[r2SCAN] manganese(IV) selenite (P2_1/c): site magnetic moment (max.) = 2.48 Bohr magnetons, saturation magnetization = 0.00 T, energy change from FM to the most stable non-FM ordering = -1 meV per magnetic atom
[r2SCAN] MnB4O6N (I-4m2): site magnetic moment (max.) = 3.26 Bohr magnetons, saturation magnetization = 0.49 T
[r2SCAN] grattarolaite (Fe3O3(PO4)) (R3m): site magnetic moment (max.) = 3.71 Bohr magnetons, saturation magnetization = 0.00 T, energy change from FM to the most stable non-FM ordering = -247 meV per magnetic atom [measured: ordered moment 4.3 μB (rhombohedral, non-centrosymmetric, powder, for Fe)]
[r2SCAN+U] Mn4AsF5 (C2): site magnetic moment (max.) = 4.16 Bohr magnetons, saturation magnetization = 0.00 T, energy change from FM to the most stable non-FM ordering = -28 meV per magnetic atom
[r2SCAN] Cr2ThO6 (C2/m): site magnetic moment (max.) = 1.66 Bohr magnetons, saturation magnetization = 0.00 T, energy change from FM to the most stable non-FM ordering = -6 meV per magnetic atom
[PBE] Co6IrPd (Fm-3m): site magnetic moment (max.) = 1.82 Bohr magnetons, saturation magnetization = 1.39 T, magnitude of the spin polarization at the Fermi level = 69 %, energy change from FM to the most stable non-FM ordering = 92 meV per magnetic atom
[r2SCAN+U] LiFeTiO4 (Cm) (remark: the magnetic order is undecided): site magnetic moment (max.) = 3.93 Bohr magnetons, energy change from FM to the most stable non-FM ordering = -80 meV per magnetic atom
[r2SCAN] KCrMo2O8 (P-3m1): site magnetic moment (max.) = 2.32 Bohr magnetons, saturation magnetization = 0.00 T, energy change from FM to the most stable non-FM ordering = -5 meV per magnetic atom